CuPdTe3 [P21/m] by HSE06 → calculated band gap 0.0 eV
Ruddlesden-Popper ZrSr₂O₄ [I4/mmm, No. 139] by r²SCAN0 → net magnetic moment 0.0 μB/atom
Cr₇NiO₁₂ [R3c, No. 161] by r²SCAN+U → resistivity times mean free path along worst axis 147 ×10⁻¹⁶ Ω m², spin polarisation of current 32 %
ScAgCuIn [F-43m], +2% biaxial strain in the (001) plane, other dimensions held by PBEsol → lowest optical phonon at the zone centre (negative if imaginary) 92.90 cm⁻¹
double perovskite ReFeCa₂O₆ by r²SCAN+U → nearest neighbours (Re–O) 1.88 Å, nearest neighbours (Fe–O) 2.02 Å, nearest neighbours (Ca–O) 2.33 Å
Al₂Zn₂S₂Se₃ [P3̄m1, No. 164] by rev-vdW-DF2 → elastic constant C33 57.77 GPa, elastic constant C44 13.11 GPa, Poisson's ratio (Hill average) 0.273
TiMnF₆ [R3̄, No. 148] by B3PW91 → calculated band gap 4.0 eV
SnPbK₂Br₂Cl₄ [P2₁/c, No. 14] by r²SCAN+rVV10 → net magnetic moment 0.0 μB/atom
CdZn3Se2Te2 [Pm], -3.6% biaxial strain in the (010) plane by Stillinger-Weber (force field) (remark: without LO-TO splitting) → highest zone-center phonon frequency 315 cm-1
Sr₃BN₃ [P4/mmm, No. 123], CB electrons by HSE06 + spin-orbit coupling → Seebeck coefficient at 300 K (doping 1e+18 per cm³) -359 μV/K, Seebeck coefficient at 300 K (doping 1e+19 per cm³) -173 μV/K, Seebeck coefficient at 300 K (doping 1e+20 per cm³) -51 μV/K
kesterite-type SnZnCu₂S₄ by SevenNet-l3i5 (machine-learned potential) → volume 20 Å³/atom; vs expt.: volume 20.02 Å³/atom (293 K, diffraction)
rocksalt ScN, -0.5% (001) biaxial strain by r2SCAN → volume 11 Å³/atom; vs expt.: unstrained ScN (Fm-3m): volume 10.94 Å³/atom (diffraction)
Sc₃SeS₂ [Fddd, No. 70] by r²SCAN with the coupling to phonons → Sommerfeld coefficient γ in r2SCAN 12.21 mJ/(mol K²)
SnInSe [I4/mmm, No. 139] by r²SCAN+rVV10 → permittivity at 633 nm (ε1) -2.2, permittivity at 633 nm (ε2) 23
SnKS₄ [P2₁/c, No. 14] by r²SCAN+rVV10 → elastic constant (C44) 14.5 GPa, elastic constant (C55) 10.5 GPa, elastic constant (C66) 17.1 GPa, elastic constant (C15) 2.5 GPa, elastic constant (C25) 4.5 GPa, elastic constant (C35) 1.0 GPa
Hf3MnBe5 [P-62m] by r2SCAN → volume 14 Å³/atom
HfTiNbSi6 [Cm] by LDA → density of states within about 0.4 eV of the Fermi level 0.613 states/eV per atom
Zn₃Au₃Y [R3̄, No. 148] by r2SCAN → states at the Fermi level 0.27 per eV per atom
antiperovskite InLa₃O [Pm3̄m, No. 221], pressurized to 0.5 GPa by WC → density of states within about 0.2 eV of the Fermi level 0.637 states/eV per atom
MnSr₃O₅ [I4/mcm, No. 140] by r²SCAN+U shifted to the HSE06 gap → onset of direct absorption at 1 per μm 2.88 eV, calculated onset above band gap 0.05 eV, onset of direct absorption at 10 per μm 2.99 eV, direct absorption at 589 nm 0.00 per μm, efficiency of an ideal solar cell 0.5 μm thick by direct absorption 5.9 %
AuCs₂H₂ [Cmce, No. 64], (100) face by r²SCAN+rVV10 → work function 2.3 eV
Mo₅Cs₂O₁₆ [C2/c, No. 15] by r2SCAN → electrons per atom (filled shells, Cs 5p) 6.0, band centre from the valence band top (filled shells, Cs 5p) -5.84 eV, electrons per atom (filled shells, Mo 4d) 3.4, band centre from the valence band top (filled shells, Mo 4d) -3.80 eV, electrons per atom (filled shells, O 2p) 4.7, band centre from the valence band top (filled shells, O 2p) -2.17 eV
Ga₄Sb₃As [P4̄3m, No. 215], Sbᵢ defect, at the allowed chemical potentials that minimize its formation energy by r²SCAN+rVV10 with HSE06 band edges (remark: further charges may be stable) → formation energy with Fermi level at valence band top (charge +3) 3.06 eV
LaYAg [I4mm] by r2SCAN → calculated band gap 0.0 eV
Y₂CaO₄ [Pnma, No. 62], (100) face by r2SCAN → surface energy 1.1 J/m2
Bi₂WTi₈ [C2/m, No. 12] by r2SCAN → states at the Fermi level per eV per atom of its element (Ti 3d) 0.59, states at the Fermi level per eV per atom of its element (W 5d) 0.15, states at the Fermi level per eV per atom of its element (Bi 6s) 0.008, states at the Fermi level per eV per atom of its element (Bi 6p) 0.058
ZrMgLi₂Te₄ [P2/m, No. 10] by r2SCAN → r2SCAN gap without the coupling 0.22 eV
Pm-3m Ca3SnO(110) on Fm-3m MgSe(100) by r²SCAN+rVV10 → work of separation 0.68 J/m², shortest distance across 2.78 Å, interface dipole -0.33 eV
LaBN₂ [P1̄, No. 2], CB electrons by HSE06 + spin-orbit coupling → highest power factor over relaxation time (300 K) 8.5 ×10¹⁰ W/(m K² s), highest power factor over relaxation time (600 K) 20 ×10¹⁰ W/(m K² s), highest power factor over relaxation time (900 K) 24 ×10¹⁰ W/(m K² s)
NiY₂BaO₅ [Immm, No. 71], 300 K by r²SCAN+U → lattice thermal conductivity 3.3 W/(m K), isotopically pure lattice thermal conductivity 3.3 W/(m K), lattice thermal conductivity in 100 nm grains 2.8 W/(m K), lattice thermal diffusivity 1.3 mm²/s, isochoric heat capacity 2.53 MJ/(m³ K), heat capacity weighted anharmonic linewidth percent of frequency 4.5
RhMg₂Ca [Pnma, No. 62] by r2SCAN → reflectance (450 nm) 56 %, reflectance (550 nm) 59 %, reflectance (633 nm) 59 %, reflectance (650 nm) 60 %
CsPO₂F₂ [Pnma, No. 62], neutral V_P defect, μ_P at the P-rich limit by r2SCAN → formation energy 10.9 eV